Computed values

NbSbO4 in Pna21 / r²SCANh / E_f -2.30 eV/atom
monoclinic Cs2SiSe2S in C2/m, no. 12 / HSE06 / calculated energy gap 3.61 eV
hexagonal BaCuSn in P-6m2, no. 187 / LDA / E_f -0.39 eV/atom
NbCoGe in Pnma / r²SCAN / density of states within about 0.4 eV of the Fermi energy 0.532 states/eV per atom
Nd4Si3S12 in R3c / r²SCAN (remark: 4f levels left out) / E_hull 15 meV atom⁻¹ / ρ_calc 4.09 g/cm^3; vs lab value: density = 4.25 g/cm³ (rhombohedral)
monoclinic Cu2Ru3O8 in C2/m, no. 12 / r²SCAN+U / E_hull 117 meV atom⁻¹ / ρ_calc 6.51 g/cm^3
monoclinic CdSbP in C2, no. 5 / r²SCAN+rVV10 with HSE06 band edges / p-type pinning energy E_pin(p) − E_VBM 0.04 eV / n-type doping limit below the CBM -0.37 eV
orthorhombic Ca2Rh5B4 in Fmmm, no. 69 / r²SCAN / 44 component of the elastic stiffness tensor in Voigt notation 74.8 GPa / 55 component of the elastic stiffness tensor in Voigt notation 83.4 GPa / 66 component of the elastic stiffness tensor in Voigt notation 74.2 GPa
tetragonal Lu2PtN2 in I4/mmm, no. 139 / r²SCAN / mean atomic volume 14.0 Å³/atom
Li2CaAg2 in P4/mmm, neutral Ca vacancy, Ca-rich / r²SCAN / E_form 2.34 eV
monoclinic C2H7MnO8P in P21/c, no. 14 / r²SCAN+U+rVV10 / 11 component of the elastic stiffness tensor in Voigt notation 66.7 GPa / 12 component of the elastic stiffness tensor in Voigt notation 23.5 GPa / 13 component of the elastic stiffness tensor in Voigt notation 27.1 GPa / 22 component of the elastic stiffness tensor in Voigt notation 95.7 GPa / 23 component of the elastic stiffness tensor in Voigt notation 41.8 GPa / 33 component of the elastic stiffness tensor in Voigt notation 79.9 GPa
monoclinic Ag2In2SiSe6 in Cc, no. 9 / r²SCAN with spin–orbit coupling (remark: The undoped crystal's own electrons and holes change the coefficient by 10 μV/K or more up to 10¹⁸ per cm³ at 900 K, and the second set's often at heavier doping and lower temperature too. Those values hang on the gap, and on giving electrons and holes the same relaxation time. r2SCAN usually makes a gap too narrow. HSE06 gives these bands a gap of 1.41 eV) / intrinsic Seebeck coefficient at 600 K -603 uV/K / intrinsic Seebeck coefficient at 900 K -429 uV/K
monoclinic Ba2CaSnS4 in P2/m, no. 10 / r²SCAN+rVV10 (remark: has imaginary modes) / minimum phonon frequency (negative if imaginary) -68 cm⁻¹ / phonon cutoff frequency 282 cm⁻¹ / highest Γ-point LO phonon wavenumber 282 cm⁻¹
cubic zirconium monophosphide in Fm-3m, no. 225 / r²SCAN / modulus of elasticity in shear 83.8 GPa / Young's modulus of elasticity 210 GPa / negative ratio of transverse to axial strain 0.25 / ρ_calc 5.48 g/cm^3 / bulk modulus of elasticity 142 GPa / universal anisotropy index A^U 1.3; vs lab value: density = 5.43 g/cm³ (α, X-ray)
monoclinic Mg2HgSe3 in Cc, no. 9, Hg monovacancy (V_Hg), under the most favorable growth conditions for the defect / r²SCAN+rVV10 with HSE06 band edges / formation energy for E_F in the middle of the band gap 1.84 eV
monoclinic CsUNbO6 in P21/c, no. 14 / r²SCAN / electric field gradient V_zz at Cs -7.68 ×10²¹ V/m² / EFG asymmetry parameter η at the Cs site 0.43 / magnitude of C_Q(Cs) 0.637 MHz / max. NQR freq. (Cs) 0.134 MHz / electric field gradient V_zz at U 89.2 ×10²¹ V/m² / EFG asymmetry parameter η at the U site 0.37
Pt2Ge3 in Pnma, neutral Ge vacancy, site 4c at 0.07 0.25 0.56, Ge-rich / r²SCAN / formation energy of the unrelaxed defect 1.98 eV / change in net magnetisation 0.0 μB
SrCuF6 in P-1 / r²SCAN / total magnetic moment per atom 0.00 μ_B/atom
monoclinic SrYScTe4 in P2/m, no. 10, p-type carriers / HSE06 with spin–orbit coupling / maximum PF/τ at 300 K with a Seebeck coefficient of at least 100 μV/K in magnitude 2.7 ×10¹⁰ W/(m K² s) / maximum PF/τ at 600 K with a Seebeck coefficient of at least 100 μV/K in magnitude 8.9 ×10¹⁰ W/(m K² s)
tetragonal LaSc2Pd2 in I4/mmm, no. 139 / r²SCAN / partial DOS of La 5d states at E_F per eV and La atom 2.25 / partial DOS of La 4f states at E_F per eV and La atom 0.14 / partial DOS of Sc 3d states at E_F per eV and Sc atom 1.36 / partial DOS of Pd 4d states at E_F per eV and Pd atom 0.20
monoclinic Bi(HSeO3)(SeO3) in Cc, no. 9, S on the O site (S_O), 4a position (0.24, 0.23, 0.13), optimal growth conditions for forming this defect / r²SCAN+rVV10 with HSE06 band edges (remark: further charges may be stable) / formation energy for E_F in the middle of the band gap 3.75 eV
WNi3Rh4 in Pmma / r²SCAN / E_f -0.06 eV/atom
auricupride (Cu3Au) / r²SCAN / modulus of elasticity in shear 51.5 GPa / Young's modulus of elasticity 140 GPa / negative ratio of transverse to axial strain 0.36 / ρ_calc 12.4 g/cm^3 / bulk modulus of elasticity 161 GPa / universal anisotropy index A^U 1.0; vs lab value: bulk modulus = 152 GPa; Cu3Au (fcc, Fm-3m): Young's modulus = 114.74 GPa (polycrystal)
rhombohedral Mg2GaCr3S8 in R-3m, no. 166 / r²SCAN / √⟨u²⟩ per Cartesian component for Mg at 298 K 0.092 Å / √⟨u²⟩ per Cartesian component for Ga at 298 K 0.093 Å / √⟨u²⟩ per Cartesian component for Cr at 298 K 0.077 Å / √⟨u²⟩ per Cartesian component for S at 298 K 0.084 Å